DFT results

Si<sub>3</sub>Sn in P-6m2
functional: PET-OMAD-S (machine-learned potential)
lowest optical phonon frequency at Γ (imaginary shown as negative): 38.78 1/cm
coefficient of linear expansion at 300 K averaged over the three principal axes: 3.533 ppm/K
α<sub>⊥c</sub>(300 K): 4.801 ppm/K
linear thermal expansion coefficient parallel to the c axis at 300 K: 0.998 ppm/K
Grüneisen parameter at 300 K: 0.485
Cp (300 K): 86.04 J/(mol K)

Bi<sub>4</sub>CaMg<sub>5</sub> in P-3m1
functional: r2SCAN
lowest optical phonon frequency at Γ (imaginary shown as negative): 33.49 1/cm
coefficient of linear expansion at 300 K averaged over the three principal axes: 17.47 ppm/K
Grüneisen parameter at 300 K: 1.531
Cp (300 K): 244.2 J/(mol K)
S(298.15 K): 410.9 J/(mol K)

FeSi-type CrSi
functional: PBEsol
lowest optical phonon frequency at Γ (imaginary shown as negative): 183.3 1/cm
coefficient of linear expansion at 300 K averaged over the three principal axes: 7.079 ppm/K
Grüneisen parameter at 300 K: 1.538
Cp (300 K): 43.80 J/(mol K)
S(298.15 K): 42.12 J/(mol K)
expt.: linear thermal expansion coefficient 11.3 10⁻⁶/K (cubic), heat capacity 44.88 J/(mol K) (298.15 K), standard entropy 10.46 cal/(mol K) (298 K)

Cu<sub>2</sub>InO<sub>4</sub>Sc in C2/m
functional: PBEsol
lowest optical phonon frequency at Γ (imaginary shown as negative): 60.63 1/cm
coefficient of linear expansion at 300 K averaged over the three principal axes: 2.354 ppm/K
Grüneisen parameter at 300 K: 0.366
Cp (300 K): 160.64 J/(mol K)
S(298.15 K): 193.52 J/(mol K)

LuN<sub>4</sub>Zr<sub>3</sub> in Pm-3m
functional: PET-OMAD-S (machine-learned potential)
lowest optical phonon frequency at Γ (imaginary shown as negative): 161.5 1/cm
coefficient of linear expansion at 300 K averaged over the three principal axes: 6.465 ppm/K
Grüneisen parameter at 300 K: 1.572
Cp (300 K): 158.96 J/(mol K)
S(298.15 K): 156.48 J/(mol K)

α-As
functional: PBEsol
lowest optical phonon frequency at Γ (imaginary shown as negative): 157.8 1/cm
coefficient of linear expansion at 300 K averaged over the three principal axes: 11.37 ppm/K
α<sub>⊥c</sub>(300 K): 5.986 ppm/K
linear thermal expansion coefficient parallel to the c axis at 300 K: 22.13 ppm/K
Grüneisen parameter at 300 K: 0.951
Cp (300 K): 24.01 J/(mol K)
expt.: linear thermal expansion coefficient 15.5 10⁻⁶/K (300 K), linear thermal expansion coefficient 1.2 10⁻⁶/K (in the basal plane, 298 K), linear thermal expansion coefficient 44.3 10⁻⁶/K (powder, along c, 301 to 473 K, X-ray diffraction), Grüneisen parameter 1.5 (single crystal, 283 K, from measured thermal expansion), heat capacity 25.8 J/(mol K) (291 K)

CoFeInTi in F-43m
functional: PET-OMAD-S (machine-learned potential)
lowest optical phonon frequency at Γ (imaginary shown as negative): 227.1 1/cm
coefficient of linear expansion at 300 K averaged over the three principal axes: 9.351 ppm/K
Grüneisen parameter at 300 K: 1.802
Cp (300 K): 93.00 J/(mol K)
S(298.15 K): 110.20 J/(mol K)

HfTe<sub>4</sub> in P4/mcc
functional: PBEsol
lowest optical phonon frequency at Γ (imaginary shown as negative): 63.41 1/cm
coefficient of linear expansion at 300 K averaged over the three principal axes: 12.68 ppm/K
Grüneisen parameter at 300 K: 0.815
Cp (300 K): 123.70 J/(mol K)
S(298.15 K): 218.55 J/(mol K)